At the PET-MAD-S 1.6 (machine-learned potential) level, hexagonal close-packed Ti (at p = 12 GPa) shows a volume of 15.6 Å³ per atom. Measurements on Ti (P63/mmc) at ambient pressure find a volume of 17.66 Å³/atom (diffraction).

According to DFT (r2SCAN), BaRh₂B₂ (I4/mmm) has a density of 6.93 g/cm³, an energy above competing phases of -62 meV/atom, a cohesive energy of 5.64 eV/atom and a states at Fermi level of 0.22 per eV per atom.

At the GW (G0W0 from PBE) level, B2AlP2As (P3m1) shows a calculated smallest direct gap of 2.359 eV.

At the revTPSS level, an ultrathin sheet of Nb₂O₅ (P2₁/m) (2L) shows a surface electron affinity of 6.46 eV. In the lab, Nb2O5 (phase not stated) shows a surface electron affinity of 4.25 eV (from conduction band minimum versus vacuum).

At the r2SCAN+U level, Li₂CuUO₄ (I4/mmm) shows a formation energy of -2.41 eV per atom.

At the r2SCAN+rVV10 level, Ba₅W₂O₁₁ (Immm) shows a volume of 16.2 Å³ per atom.

At the r2SCAN+rVV10 level, LaTeF (P6₃/mmc) shows a density of 6.59 g/cm³ and a cohesive energy of 5.63 eV/atom.

At the DFT (r2SCAN) level, CsNaMn₂As₂ (P4mm) shows a formation energy of -0.65 eV per atom.

At the r2SCAN+rVV10 level, ZrGeTe₃Se (Pmn2₁) shows a mean electron effective mass of 0.70 electron masses.

According to r2SCAN+rVV10, Cr₂NbO₅F (P1) has a density of 5.22 g/cm³ and a cohesive energy of 5.94 eV/atom.

According to DFT (r2SCAN), Li₃AlO₃ (P3̄1m) has a calculated band gap of 5.42 eV.

At the HSE06@PBE level, MgO (+1.5% [001]/[110] shear strain) shows a calculated smallest direct gap of 6.410 eV. In the lab, unstrained MgO (Fm-3m) shows a band gap of 7.8 eV.

At the a learned potential, quasi-harmonic to first order, on a structure that the potential relaxed and DFT didn't level, Mn₄AlB₄ (Immm) shows a mean linear thermal expansion at 300 K by a learned potential of 8.4 10⁻⁶/K, a mean linear thermal expansion from 300 to 1000 K by a learned potential of 10.4 10⁻⁶/K, a mean Grüneisen parameter at 300 K by a learned potential of 1.57, a thermal pressure coefficient at 300 K by a learned potential of 5.27 MPa/K, a thermal expansion along a at 300 K by a learned potential of 6.7 10⁻⁶/K and a thermal expansion along b at 300 K by a learned potential of 8.4 10⁻⁶/K.

According to r2SCAN+rVV10, Sr₂Cd₂P₂Te (R3̄m) has a net magnetic moment of 0.00 μB per atom.

At the r2SCAN+rVV10 level, Lu₄ReTe₂ (I4/mcm) shows a spin polarisation of the current, negative for the minority spin of 0.0 %, a root-mean-square Fermi velocity of 3.74 10⁵ m/s, a lowest plasma frequency of any direction of 0.88 eV, a resistivity times mean free path of 33.8 10⁻¹⁶ Ω m², a resistivity times mean free path, along the best axis of 12.7 10⁻¹⁶ Ω m² and a resistivity times mean free path, along the worst axis of 203.1 10⁻¹⁶ Ω m².

At the r2SCAN+rVV10 level, LuHSe (P-6m2) shows a density of 9.24 g/cm³, an energy above competing phases of -110 meV/atom and a cohesive energy of 4.80 eV/atom.

At the PET-OMat-S+D3(BJ) (machine-learned potential) level, an ultrathin sheet of GaTe (R3m) (4L) shows a cleavage energy of 0.32 J/m².

According to the Wannier-Mott model (on r2SCAN's masses and permittivity), ThOS (P4/nmm) has a binding energy of the exciton by the Wannier-Mott model of 0.073 eV and a radius of the exciton by the Wannier-Mott model of 14.6 Å.

According to PBEsol, harmonic, CsErZnTe₃ (Cmcm) has a top of the phonon spectrum by PBEsol of 193 cm⁻¹, a most imaginary phonon (negative, or 0 if there is none) by PBEsol of 0 cm⁻¹, a lowest optical phonon at Γ (negative if imaginary) by PBEsol of 25 cm⁻¹, a mean frequency of Cs's vibrations by PBEsol of 50 cm⁻¹, a root-mean-square displacement of Cs along one axis at 298 K by PBEsol of 0.173 Å and a root-mean-square displacement of Cs along one axis at 0 K by PBEsol of 0.053 Å.

According to DFT (r2SCAN), ThGe₂ (Cmcm) has a share of sunlight that a flat surface absorbs of 43 %, a plasmonic quality −ε1/ε2 at 300 nm of 0.15, a reflectance at 300 nm of 49 %, a transmittance of daylight through a film 10 nm thick of 25 %, a contrast of the reflectance between polarisations at 300 nm of 7 points and a ratio of the second-greatest to the greatest of the three principal plasma energies of 0.89.

At the DFT (r2SCAN) level, RuGa₂ (Fddd) shows a volume of 14.0 Å³ per atom.

According to DFT-PBEsol, PtS (P4₂/mmc) (at p = 10 GPa) has a bulk modulus of 193 GPa.

According to PBE+D3, Ge₂SiC (P4̄m2) has a density of states within about 0.2 eV of the Fermi level of 0.047 states/eV per atom.

According to PET-OMAD-S (machine-learned potential), Sn3N4 (P31c) has a bulk modulus of 128 GPa. Experimentally, Sn3N4 (γ, spinel, Fd-3m) has a bulk modulus of 149 GPa (equation of state).

At the r2SCAN+U level, FeScO₃ (Pnma) shows a calculated band gap of 2.60 eV.

According to PBEsol+DMFT at 600 K, paramagnetic, Ca₂VO₄ (Cmce) (double counting: following, kelvin: 600) has a paramagnet's gap by DMFT of 0.0 eV, a mass enhancement by DMFT of 2.4, an electronic heat capacity coefficient γ by DMFT, per formula unit of 32.3 mJ/(mol K²), a paramagnet's largest lasting local moment along one axis by DMFT of 0.7 μB and a largest instantaneous local moment along one axis by DMFT of 1.57 μB.

At the the Bethe-Salpeter equation (on r2SCAN's bands) level, GaSnO(BO3) (Pnma) shows a binding energy of the lowest singlet exciton by the Bethe-Salpeter equation of 0.586 eV, a height of the first bright exciton above the lowest singlet of 197 meV, a separation of the lowest singlet from the first that isn't dark of 197 meV, a total oscillator strength of the first bright exciton of 5.10 per nm³, a best-polarised oscillator strength of the first bright exciton of 15.3 per nm³ and a height of the lowest singlet exciton above the lowest triplet of 543.7 meV.

According to PBE+D3(BJ), an ultrathin sheet of W₂S₃Se (Cm) (3L) has a cleavage energy of 0.60 J/m².

At the DFT (r2SCAN) level, AgIrO₃ (Fd3̄m) shows a largest atomic moment of 0.50 μB, a magnetisation of 0.00 T, a size of the spin polarisation at Fermi level of 0.0 % and a lead of parallel spins over the best other order of -7 meV per magnetic atom.

According to SevenNet-l3i5 (machine-learned potential), Hf₂ZrTiN₄ (P4mm) (remark: without LO-TO splitting) has a highest zone-center phonon frequency of 577 cm⁻¹.

At the DFT-PBEsol level, BaSr (P-6m2) shows a formation energy of 0.01 eV per atom.

At the r2SCAN+U level, MgWF₆ (R3̄) shows a largest atomic moment of 0.96 μB, a magnetisation of 0.22 T and a lead of parallel spins over the best other order of 0.0 meV per magnetic atom.